Computed values

| Compound | Symmetry | System | Method | Remark | Result | experiment |
|---|---|---|---|---|---|---|
| B6O | Cmcm | at 600 K | r2SCAN | - | lattice thermal conductivity 61 W/(m K); isotopically pure lattice thermal conductivity 66 W/(m K); lattice thermal conductivity in 100 nm grains 29 W/(m K); lattice thermal diffusivity 14 mm²/s; isochoric heat capacity 4.31 MJ/(m³ K); heat capacity weighted anharmonic linewidth percent of frequency 0.37 | - |
| X2-Sc2SiO5 | C2/c | at 300 K | r2SCAN | - | lattice thermal conductivity (a) 4.1 W/(m K); lattice thermal conductivity (b) 3.4 W/(m K); lattice thermal conductivity (c) 3.4 W/(m K) | thermal conductivity 7.5 W/(m K) (monoclinic C2/c, single crystal, 303 K, undoped), thermal conductivity 2.41 W/(m K) (polycrystal, 295 K, hot disk) |
| Sr₂MnB₂O₆ | C2/m | at 300 K | r2SCAN+U | - | lattice thermal conductivity 2.9 W/(m K); isotopically pure lattice thermal conductivity 3.0 W/(m K); lattice thermal conductivity in 100 nm grains 2.4 W/(m K); lattice thermal diffusivity 1.2 mm²/s; isochoric heat capacity 2.44 MJ/(m³ K); heat capacity weighted anharmonic linewidth percent of frequency 2.8 | - |
| B2AsP | I-42d | at 300 K | r2SCAN | - | lattice thermal conductivity 260 W/(m K); isotopically pure lattice thermal conductivity 270 W/(m K); lattice thermal conductivity in 100 nm grains 41 W/(m K); lattice thermal diffusivity 130 mm²/s; isochoric heat capacity 2.08 MJ/(m³ K); heat capacity weighted anharmonic linewidth percent of frequency 0.12 | - |
| SnCrLiS₄ | Imma | at 600 K | r2SCAN | - | lattice thermal conductivity (a) 5.0 W/(m K); lattice thermal conductivity (b) 4.7 W/(m K); lattice thermal conductivity (c) 4.5 W/(m K) | - |
| Fe₂MgCu₃O₈ | R3̄m | at 600 K | r2SCAN+U | metallic, and in good metals electrons carry most of the heat; the lattice part leaves out scattering by electrons, so may be too high | lattice thermal conductivity 4.9 W/(m K); isotopically pure lattice thermal conductivity 5.0 W/(m K); lattice thermal conductivity in 100 nm grains 4.0 W/(m K); lattice thermal diffusivity 1.3 mm²/s; isochoric heat capacity 3.81 MJ/(m³ K); heat capacity weighted anharmonic linewidth percent of frequency 5.3 | - |
| Cs2UO2Br4 | P21/c | at 300 K | r2SCAN+rVV10 | - | lattice thermal conductivity (b) 0.28 W/(m K); lattice thermal conductivity (c) 0.31 W/(m K) | - |
| β1-ThK₂F₆ | - | at 300 K | r2SCAN | - | lattice thermal conductivity (a) 1.2 W/(m K); lattice thermal conductivity (b) 1.2 W/(m K); lattice thermal conductivity (c) 2.7 W/(m K) | - |
| IrCrLaO₆ | P3̄1c | at 300 K | r2SCAN+U | - | lattice thermal conductivity 4.5 W/(m K); isotopically pure lattice thermal conductivity 4.5 W/(m K); lattice thermal conductivity in 100 nm grains 3.5 W/(m K); lattice thermal diffusivity 1.9 mm²/s; isochoric heat capacity 2.42 MJ/(m³ K); heat capacity weighted anharmonic linewidth percent of frequency 1.4 | - |
| Ir₂CaP₂ | P3₂21 | at 600 K | r2SCAN | - | lattice thermal conductivity (a) 2.0 W/(m K); lattice thermal conductivity (b) 2.0 W/(m K); lattice thermal conductivity (c) 3.3 W/(m K) | - |
| CdMg₃S₄ | P4̄3m | at 300 K | r2SCAN | - | lattice thermal conductivity 13 W/(m K); isotopically pure lattice thermal conductivity 13 W/(m K); lattice thermal conductivity in 100 nm grains 6.5 W/(m K); lattice thermal diffusivity 8.1 mm²/s; isochoric heat capacity 1.58 MJ/(m³ K); heat capacity weighted anharmonic linewidth percent of frequency 0.93 | - |
| HgCuBa₂O₄ | P4/mmm | at 300 K | r2SCAN | - | lattice thermal conductivity 3.7 W/(m K); isotopically pure lattice thermal conductivity 3.7 W/(m K); lattice thermal conductivity in 100 nm grains 2.5 W/(m K); lattice thermal diffusivity 1.9 mm²/s; isochoric heat capacity 1.99 MJ/(m³ K); heat capacity weighted anharmonic linewidth percent of frequency 3.5 | - |